DFT results

Q: What does DD-r2SCANH with spin-orbit coupling give for Lu2Hf4O11 (space group Cm)?
A: The difference between the lowest direct and fundamental band gaps (E_dir − Eg) in DD-r2SCANH is 0.00 eV.

Task: estimate the HSE06 result for Rb2AgRhI6 (space group P-3m1).
Answer: calculated direct band gap 1.71 eV

Task: estimate the PET-OMAD-S (machine-learned potential) result for potassium arsenide (K3As) (space group P63/mmc).
Answer: elastic stiffness c44 5.09 GPa, Poisson's ratio (Voigt–Reuss–Hill average) 0.289, polycrystalline longitudinal sound velocity 3.179 km s⁻¹, polycrystalline transverse sound velocity 1.730 km s⁻¹ and θD^el 173.3 K

Q: What does r2SCAN give for AcPtAl (space group P4/nmm)?
A: The calculated density is 10.33 g/cm3, the energy relative to the most stable decomposition products is 85 meV atom⁻¹, the atomisation energy per atom is 5.29 eV/atom and the DOS at the Fermi level is 0.59 per eV per atom.

Task: estimate the r2SCAN result for kotulskite (palladium monotelluride) (uniaxially strained by -1.2% along [0001]).
Answer: in-plane ρ0 × λ (⊥ c) 12.16 10⁻¹⁶ Ω m², ρλ along the c-axis 6.989 10⁻¹⁶ Ω m², strain energy 1.013 meV atom⁻¹ and uniaxial stress σ (positive in tension) -1.235 GPa

Measurements on HgAl2S4 (I-4) find a volume of 22.07 Å³/atom (diffraction).
Q: What does PBE give for HgAl2S4 (space group I-4)?
A: The cell volume per atom is 23.4 Å^3/atom.

Task: estimate the r2SCAN result for PbNb5Se8 (space group C2/m) (remark: the magnetic order is undecided).
Answer: maximum magnetic moment on an individual atom 0.09 Bohr magnetons, Js 0.01 T, abs(P(EF)) 10 % and energy gain of the FM state over the most stable alternative spin configuration 1 meV per magnetic atom

Q: What does PBEsol give for α-hafnium (sheared by +1.5% between the [0001] and [11-20] axes)?
A: The DOS within ~0.2 eV of EF is 0.801 states/eV per atom, the ⟨vF⟩ is 3.860 10⁵ m/s, the Drude plasma energy ħω_p averaged over directions is 4.250 eV, the (ρλ)_avg over directions is 13.36 10⁻¹⁶ Ω m², the strain energy is 0.911 meV atom⁻¹ and the σ_shear is 0.843 GPa.

Task: estimate the r2SCAN+rVV10 result for Tl3InCl4 (space group Im-3m).
Answer: magnetic moment per atom 0.00 μB/atom

Task: estimate the PBE result for L10 AuCu (space group P4/mmm).
Answer: DOS within ~0.2 eV of EF 0.297 states/eV per atom and ⟨vF⟩ 9.287 10⁵ m/s

Task: estimate the r2SCAN+rVV10 result for La3Ge2Cl3 (space group C2/m).
Answer: cell volume per atom 27.7 Å^3/atom

Experiment gives SrAl2O4 (P21) a volume of 13.71 Å³/atom (diffraction).
Q: What does r2SCAN give for SrAl2O4 (space group Pc)?
A: The cell volume per atom is 15.1 Å^3/atom.

Q: What does PBE give for Ni2SiGe (space group Pmc21)?
A: The lattice constant a is 3.404 Å, the b lattice parameter is 5.754 Å, the c-axis lattice parameter is 5.299 Å, the calculated density is 6.979 g/cm3, the average distance from each atom to its closest neighbor is 2.318 Å and the shortest interatomic distance d_min is 2.290 Å.

Q: What does PBE+D4 give for a sheet of BiSbSe3 (two layers, parallel, Se over a deeper Se)?
A: The interlayer binding energy Eb of the two sheets is 0.385 J/m^2.

Q: What does r2SCAN give for ScMgRhPt (space group F-43m)?
A: The calculated density is 9.53 g/cm3, the energy relative to the most stable decomposition products is -9 meV atom⁻¹, the atomisation energy per atom is 5.22 eV/atom and the DOS at the Fermi level is 0.42 per eV per atom.

Task: estimate the PBEsol result for ScAgSe2 (space group P-3m1) (under biaxial strain of +1.5% in the (0001) plane).
Answer: out-of-plane strain ε⊥ for the (0001) orientation -1.342 %